Simulation summary

TlSb4F13 (I-4) by r2SCAN meta-GGA => lattice vibrational entropy at 50 K 103 J/(mol K), lattice vibrational entropy at 100 K 236 J/(mol K), lattice vibrational entropy at 200 K 441 J/(mol K), lattice vibrational entropy at 298 K 590 J/(mol K), lattice vibrational entropy at 600 K 882 J/(mol K), lattice vibrational entropy at 1000 K 1105 J/(mol K)
titanium zinc carbide Ti2Zn2C (R-3m) by PBEsol+DMFT => Sommerfeld constant 5.200 mJ/(mol K²)
intermetallic Co3Ni2 (R-3m) by PBEsol+DMFT => Sommerfeld constant 69.70 mJ/(mol K²)
intermetallic Na15Pb4 (I-43d) by r2SCAN meta-GGA => energy above the convex hull 0.0 meV per atom, cohesive energy 1.66 eV atom⁻¹, DOS at EF 0.45 per eV per atom, γ_band 19.9 mJ/(mol K²), density ρ 3.39 g/cc, formation enthalpy with spin-orbit coupling -0.239 eV atom⁻¹
zirconium bismuth arsenide Zr2BiAs (P63/mmc) by r2SCAN meta-GGA => energy above the convex hull 0.0 meV per atom, cohesive energy 5.10 eV atom⁻¹, DOS at EF 0.28 per eV per atom, γ_band 2.60 mJ/(mol K²), density ρ 8.37 g/cc, formation enthalpy with spin-orbit coupling -0.956 eV atom⁻¹
intermetallic MoIr (P4/mmm) by DFT (PBEsol) => lowest zone-center optical phonon frequency (negative if imaginary) 143.9 cm-1, isotropically averaged linear thermal expansion coefficient (TEC) at 300 K 6.393 ppm/K, CTE perpendicular to c at 300 K 5.888 ppm/K, c-axis coefficient of thermal expansion (CTE) at 300 K 7.404 ppm/K, mean Gruneisen parameter ⟨γ⟩ (300 K) 2.393, Cp at 300 K 48.82 J/(mol K)
lanthanum silver antimonide LaAgSb2 (P4/nmm) by r2SCAN meta-GGA => electron-phonon coupling strength 0.38, partial λ of the lowest three phonon branches relative to λ_tot 18 %, superconducting Tc 0.00 K, superconducting critical temperature Tc (anisotropic calculation) 1.8 K, electronic specific heat coefficient γ including electron-phonon enhancement 2.5 mJ/(K² mol of formula units), density of states at the Fermi level for both spins 0.19 per eV per atom [observed: electron–phonon coupling constant = 0.34 (single crystal, by McMillan's formula, McMillan formula with onset Tc = 0.29 K), superconducting temperature = 0.27 K (within the charge-density-wave state, by relaxation calorimetry, on a single crystal), Sommerfeld coefficient = 1.948 mJ/(mol K²) (within the charge-density-wave state, above 1 K, by relaxation calorimetry, on a single crystal)]
LaAg2CuF8 (P-1) by r2SCAN meta-GGA => energy above the convex hull 82 meV per atom, cohesive energy 4.14 eV atom⁻¹, DOS at EF 0.39 per eV per atom, γ_band 11.2 mJ/(mol K²), density ρ 5.44 g/cc